Within r2SCAN + SOC, Ag4TiSe4 (I-42m) (remark: The undoped crystal's own electrons and holes change the coefficient by 10 μV/K or more up to 10¹⁸ per cm³ at 900 K, and the second set's often at heavier doping and lower temperature too. Those values hang on the gap, and on giving electrons and holes the same relaxation time. r2SCAN usually makes a gap too narrow) is found to have a undoped conductivity over relaxation time (600 K) of 3.4e-05 ×10¹⁸ per Ω m s and a undoped conductivity over relaxation time (900 K) of 0.0038 ×10¹⁸ per Ω m s.
The (001) surface plane of intermetallic HfTaAu (#129) was studied in DFT (r2SCAN), where its work function equals 4.7 eV.
La3Ni4Ge2 (C2/m) was studied in DFT (r2SCAN), where its reflectance (450 nm) equals 48 %, its reflectance (550 nm) equals 55 %, its reflectance (633 nm) equals 59 % and its reflectance (650 nm) equals 60 %.
the Ag(100)–ML MoSSe (Se side down) interface was studied in r2SCAN+rVV10 with HSE06 band edges (remark: this method failed a lab check: a barrier's change between two contacts, against spectra), where its electron barrier equals 0.661 eV and its hole barrier equals 1.29 eV.
thulium osmium boride (TmOsB4) (#55) was studied in DFT (r2SCAN), where its mean interband ε2 from 800 to 2500 nm equals 20.
Within DFT (r2SCAN), intermetallic IrGaSn3 (#12) is found to have a shear modulus of 39.2 GPa, a Young's modulus of 102 GPa, a Poisson ratio of 0.30, a density of 9.21 g/cm³, a hydrostatic bulk modulus of 86.9 GPa and a universal anisotropy index of 0.49.
Within r2SCAN+rVV10, a film of Al(111) (Fm-3m) on La2Zr2O7(110) (Fd-3m), fit 2 (remark: this method failed a lab check: work of separation) is found to have a work of separation of 0.744 J/m².
Within r2SCAN+rVV10 with HSE06 band edges, P4mm PbTiO3(100) on Pnma Sb2Se3(100) is found to have a valence offset (film less substrate) of -0.42 eV and a conduction offset (film less substrate) of 1.09 eV.
Zr2ON2 (P1) was studied in hybrid DFT (HSE06), where its calculated least direct gap equals 2.86 eV and its calculated band gap with spin-orbit coupling equals 2.74 eV.
TaRh4Al5 (P4/mmm) was studied in SevenNet-0 (machine-learned potential), where its bulk modulus equals 202 GPa.
Ni4TeS3 (Pm) (+1.5% uniaxial strain along [100], other dimensions held) was studied in r2SCAN+rVV10, where its density of states within about 0.2 eV of the Fermi level equals 0.711 states/eV per atom, its energy relative to the unstrained cell equals 1.452 meV/atom and its uniaxial stress, positive in tension equals 1.677 GPa.
intermetallic TiFe2Al (#123) (-2.25% equibiaxial strain in (100), other strain components zero) was studied in PET-OMat-S (machine-learned potential) (remark: without LO-TO splitting), where its top optical phonon equals 390 cm⁻¹.
Within hybrid DFT (HSE06), iron selenide (Fe3Se4) (#2) is found to have a calculated band gap of 0.0 eV. In experiments on Fe3Se4 (C2/m), the band gap is 0 eV (metallic, no gap).
Zr4Sb2AsP (#164) was studied in PBEsol + SOC, where its electron phonon coupling lambda equals 0.15, its three lowest branches share of lambda equals 21 %, its superconducting temperature equals 0.00 K, its superconducting temperature anisotropic equals 0.00 K, its Sommerfeld coefficient with phonon enhancement equals 6.2 mJ/(K² mol of formula units) and its states of both spins at Fermi level equals 0.28 per eV per atom.
Within HSE06 + SOC, holes in Mg2Ga2Se2S3 (P-3m1) is found to have a highest power factor over relaxation time (300 K) of 9.6 ×10¹⁰ W/(m K² s), a highest power factor over relaxation time (600 K) of 19 ×10¹⁰ W/(m K² s) and a highest power factor over relaxation time (900 K) of 30 ×10¹⁰ W/(m K² s).
Within r2SCAN+rVV10, C14H8N6O4Pb (#18) is found to have a volume of 10 Å³ per atom.
Within DFT (r2SCAN), Cu3Au-type Mn3Ge is found to have a plasma frequency of 2.04 eV, a rms Fermi velocity of 2.09 ×10⁵ m/s and a resistivity times mean free path of 26.4 ×10⁻¹⁶ Ω m².
holmium molybdenum carbide (Ho2Mo2C3) (#12) was studied in DFT (r2SCAN), where its wavelength (dip in reflectance) equals 400 nm and its reflectance (dip in reflectance) equals 34 %.
gallium zinc germanide (GaZn2Ge) (#160) (in the GaAl2Ge lattice) was studied in rev-vdW-DF2, where its density of states within about 0.2 eV of the Fermi level equals 0.422 states/eV per atom and its mean Fermi velocity equals 10.42 10⁵ m/s.
Ba(IO3)2·H2O (#15) was studied in DFT (r2SCAN), where its field gradient Vzz (Ba) equals 10.2 ×10²¹ V/m², its field gradient's asymmetry (Ba) equals 0.10, its quadrupole coupling size (Ba) equals 58.3 MHz, its highest NQR line (Ba) equals 29.2 MHz, its field gradient Vzz (H) equals 3.71 ×10²¹ V/m² and its field gradient's asymmetry (H) equals 0.12.
Within r2SCAN with HSE06 band edges, substitutional C on the As site in Zn2Sn2AsP3 (#5) is found to have a transition level above valence band (0/-1) of 0.02 eV and a transition level below conduction band (0/-1) of 1.37 eV.
KI2Br6 (#15) was studied in r2SCAN+rVV10, where its electrons per atom (filled shells, K 3p) equals 6.0, its band centre from the Fermi level (filled shells, K 3p) equals -13.14 eV, its electrons per atom (filled shells, I 5p) equals 4.5, its band centre from the Fermi level (filled shells, I 5p) equals -3.08 eV, its electrons per atom (filled shells, Br 4p) equals 5.3 and its band centre from the Fermi level (filled shells, Br 4p) equals -2.19 eV.
Within hybrid DFT (HSE06), silver gold oxide (AgAuO2) (#47) (in the AgCuO2 lattice) is found to have a density of states within about 0.2 eV of the Fermi level of 0.102 states/eV per atom.
Within DFT-PBEsol, strontium lanthanum tantalum oxide (SrLa2TaO6) (#148) is found to have an energy of formation of -3.1 eV per atom.